formula  space group  case  measured  theory  remark  result
orthorhombic CsCuZrSeS<sub>2</sub>  #63  -  -  r2SCAN+rVV10  -  centre of gravity of the occupied Se 4p states with respect to the top of the valence band -3.36 eV; electron occupation of the 3p subshell per sulfur atom 4.9; centre of gravity of the occupied S 3p states with respect to the top of the valence band -3.41 eV
monoclinic SrCu<sub>2</sub>Sb<sub>2</sub>  #12  -  -  DFT (r2SCAN)  -  free-carrier plasma frequency 2.04 eV; RMS Fermi velocity 4.84 ×10⁵ m/s; ρλ 63.8 ×10⁻¹⁶ Ω m²; lowest Drude plasma frequency 1.34 eV; max. plasma freq. 2.94 eV; ρ<sub>0λ</sub> along the best axis 33.4 ×10⁻¹⁶ Ω m²
monoclinic ZrTi<sub>5</sub>C<sub>6</sub>  #12  B<sub>C</sub> center (site 1 of 2), 1 in 18  -  hybrid DFT (HSE06)  -  density of states within about 0.4 eV of the Fermi energy 0.128 states/eV per atom
tetragonal AgCd<sub>2</sub>InS<sub>4</sub>  #121  -  -  DFT (r2SCAN)  -  mean atomic volume 25.0 Å^3/atom
monoclinic CsKNi(CN)<sub>4</sub>  #15  -  CsKNi(CN)4 (P-1): volume = 21.97 Å³/atom (diffraction)  DFT (r2SCAN)  -  mean atomic volume 19.5 Å^3/atom
orthorhombic CuHg<sub>2</sub>GaTe<sub>4</sub> (230) surface  #31  -  -  r2SCAN+rVV10  -  surface energy per unit area 0.31 J m⁻²
monoclinic LiTlPaTe<sub>3</sub>  #11  -  -  r2SCAN+rVV10  -  largest spin magnetic moment in an atom-centered sphere 1.05 μ_B
SrSeO3  P21/m  (010) surface, ending in O over SrSeO  -  DFT (r2SCAN)  -  E − E<sub>VBM</sub> of occupied surface states 0.16 eV; mean in-plane tensile surface stress -0.6 N/m
beta-Si<sub>3</sub>N<sub>4</sub>  -  O<sub>N</sub>–O<sub>N</sub> pair  -  PBE0  -  (0/+2) charge transition level above the VBM 3.44 eV
tetragonal ZrTi<sub>2</sub>Pd<sub>4</sub>Sb<sub>4</sub>  #121  -  -  DFT (r2SCAN)  -  calculated band gap 0.82 eV
HfSi<sub>2</sub>/InGaAs<sub>2</sub>(110)  -  -  -  DFT (r2SCAN)  -  specific interfacial energy -0.01 J m⁻²
triclinic Lu<sub>5</sub>GaS<sub>9</sub>  #2  Zr<sub>Lu</sub> center, site 2i at 0.36 0.16 0.77, in the growth that favours it most  -  r2SCAN with HSE06 band edges  further charges may be stable  formation energy with the Fermi level at midgap -0.12 eV